Simulation summary

HSE06 + spin-orbit coupling predicts that electron transport in tetragonal LaOF [No. 129] has an absolute Seebeck coefficient S(T = 900 K) at doping level N = 1e+18 cm⁻³ of -865 uV/K, an absolute Seebeck coefficient S(T = 900 K) at doping level N = 1e+19 cm⁻³ of -667 uV/K, an absolute Seebeck coefficient S(T = 900 K) at doping level N = 1e+20 cm⁻³ of -469 uV/K and an absolute Seebeck coefficient S(T = 900 K) at doping level N = 1e+21 cm⁻³ of -270 uV/K. DFT (r2SCAN) gives intermetallic MoRuRhIr [No. 47] a hyperbolic bandwidth of 0.00 eV and an average imaginary part of the interband relative permittivity (800–2500 nm) of 80. PET-OMat-S (machine-learned potential) gives intermetallic VRh3Ga2 [No. 123] (remark: without LO-TO splitting) an ω_max(Γ) of 273 1/cm. hybrid DFT (HSE06) predicts that a neutral Se vacancy (next to 1 Mg and 3 Zn) in magnesium zinc selenide (MgZn4Se5) [No. 82] (30-atom cell) has a theoretical maximum bandgap in the neighbourhood of the Fermi energy of 2.531 eV and a theoretical HOMO-LUMO gap of 2.531 eV. hybrid DFT (HSE06) predicts that Zr3GeO8 [No. 121] has a theoretical bandgap energy of 5.7 eV. DFT (r2SCAN) gives Na2Cu2TeO6 [No. 12] a Pugh ratio (K/G) of 1.66, a longitudinal elastic wave velocity (vl) of 5.35 km s⁻¹, a shear sound velocity of 3.09 km s⁻¹, an average elastic wave velocity vm of 3.43 km s⁻¹, a TD of 443 K and a minimal lattice thermal conductivity (k_min) of 1.2 W m⁻¹ K⁻¹. hybrid DFT (HSE06) predicts that intermetallic Mn5ZnGa4 [No. 123] has a spin polarisation near the Fermi level of -39.74 % and a highest spin magnetic moment among all atomic sites of 4.074 μB. DFT (r2SCAN) gives Sr2PdZrO6 [P21/c] a shear modulus of elasticity of 82.7 GPa, an elastic modulus (E) of 213 GPa, a Poisson's ratio of 0.29, a theoretical density of 6.02 g/cm³, a bulk modulus (K) of 170 GPa and a universal anisotropic index of 0.22. DFT (r2SCAN) predicts that calcium platinum arsenide (Ca2Pt3As) [No. 166] has a Fermi-level DOS including spin-orbit effects of 0.37 per eV per atom. DFT (r2SCAN) gives La2Cr2Ge2N [No. 12] a theoretical bandgap energy of 0.0 eV. DFT (r2SCAN) predicts that a random substitutional alloy of Cu2HgGe0.4Sn0.6S4 [No. 121] has a heat of mixing of 2.7 meV atom⁻¹, an interaction parameter Ω of 0.090 eV per shared site, a theoretical density of 5.57 g/cm³ and a volume expansion relative to Vegard's rule of 0.0 %. r²SCAN+rVV10 predicts that wurtz-stannite Ag2CdGeS4 has a formation energy of -0.4 eV atom⁻¹. rVV10 gives C18H14O2Se2 [No. 2] a mean atomic volume of 11 Å3/atom. PBE0 gives the N–Zn complex (N_O–Zn_Ga) in indium gallium zinc oxide (InGaZnO4) [No. 10] (an ordered alloy) (remark: the host may rearrange around N_O–Zn_Ga(+4); N_O–Zn_Ga(+4) may not be converged; N_O(+4) may not be converged) an association energy (N_O^•••• + Zn_Ga^× → (N_O–Zn_Ga)^••••, > 0 is attractive) of 1.70 eV. DFT (r2SCAN) predicts that rubidium copper zirconium sulfide (RbCuZrS3) [No. 63] has a single-crystal elastic constant C11 of 118 GPa, a single-crystal elastic constant C12 of 19.2 GPa, a single-crystal elastic constant C13 of 17.2 GPa, a single-crystal elastic constant C22 of 53.3 GPa, a single-crystal elastic constant C23 of 17.8 GPa and a single-crystal elastic constant C33 of 145 GPa. DFT (r2SCAN) gives HoVO4 [I41/a] (at 300 K) a median MFP of heat-carrying phonons of 34 nm, a median group velocity of heat-carrying phonons of 3.0 km s⁻¹ and a median phonon scattering time for heat-carrying modes of 9.5 ps. hybrid DFT (HSE06) predicts that intermetallic Ir4Cu3 [No. 146] (at 20 GPa) has a mean atomic volume of 12 Å3/atom. DFT (LDA) gives hexagonal diamond Si [No. 194] a mean atomic volume of 20 Å3/atom. Experimentally, Si (Fd-3m) has a volume of 20.02 Å³/atom (diffraction). r²SCAN+rVV10 predicts that indium silicon zinc oxide glass (Si/(In+Si+Zn) = 0.2, Zn/(In+Si+Zn) = 0.16) (remark: a learned potential made the glass) has an electronic contribution to the dielectric constant of 3.90 and a static dielectric constant κ of 13.7. DD-RSH-CAM with spin-orbit coupling predicts that yttrium scandium selenide (YScSe3) [No. 62] has a theoretical bandgap energy of 2.3 eV. hybrid DFT (HSE06) gives the Ta 4f7/2 core level of A15 Ta3Sn a binding energy relative to the Fermi level of 21.78 eV. r²SCAN+rVV10 with HSE06 band edges gives a C vacancy in C16H12K2O6 [No. 14] (site 4e at 0.47 0.07 0.02, in equilibrium with the phases into which the crystal would decompose) (remark: Its formation energy is below zero at every Fermi level, so either the crystal takes up this defect in bulk, or a competing phase that would limit it isn't listed) a defect formation energy of the 0 charge state for EF at the valence band edge of -0.19 eV, a defect formation energy of the -1 charge state for EF at the valence band edge of 5.41 eV and a defect formation energy of the -2 charge state for EF at the valence band edge of 9.57 eV. hybrid DFT (HSE06) gives MgSO4 [No. 31] a theoretical direct band gap of 8.03 eV and a theoretical Eg^SOC of 7.82 eV. DFT (r2SCAN) predicts that barium indium oxide (Ba8In6O17) [No. 12] has a ΔE_hull of 80 meV atom⁻¹, a cohesive energy of the solid of 4.85 eV atom⁻¹ and a theoretical density of 6.22 g/cm³. the study of adsorption in HSE06 (starting from r²SCAN's structures) gives the (103) surface of Pd2SeI2 [I41/amd] (slab: large) a CO adsorption energy (HSE06) of -1.25 eV. hybrid DFT (HSE06) predicts that Pb3ZnS3Te [No. 6] has a formation energy of -0.5 eV atom⁻¹. r²SCAN+rVV10 gives strontium gold phosphide (Sr2AuP) [No. 160] a ΔE_hull of 128 meV atom⁻¹, a cohesive energy of the solid of 3.78 eV atom⁻¹, a theoretical density of 5.37 g/cm³ and a heat of formation with spin-orbit effects included of -0.939 eV atom⁻¹. hybrid DFT (HSE06) predicts that O on the F site in BaAl(BO3)F2 [No. 190] has a (1+/0) charge transition level above the VBM of 1.84 eV, a donor ionization energy (1+/0) of 6.46 eV, an acceptor ionization energy (0/1-) of 2.91 eV and a (0/1-) charge transition level below the CBM of 5.40 eV. r²SCAN+U gives double perovskite Sr2FeIrO6 [C2/m] a nearest-neighbour Ir–O distance of 1.96 Å, a nearest-neighbour Fe–O distance of 2.00 Å and a nearest-neighbour Sr–O distance of 2.55 Å. rev-vdW-DF2 predicts that silver tungsten bromide (Ag2WBr6) [No. 148] (-0.75% biaxial strain in the (0001) plane) has a theoretical bandgap energy of 0.0 eV. DFT (r2SCAN) predicts that barium zirconium titanium oxide (Ba2ZrTiO6) [No. 225] has a theoretical density of 6.16 g/cm³, a formation energy with respect to competing phases of 1 meV atom⁻¹ and a cohesive energy of the solid of 6.65 eV atom⁻¹. r²SCAN+U+rVV10 predicts that cesium copper nickel chloride (Cs2CuNiCl6) [No. 139] has a net spin moment of 0.0 μB per atom.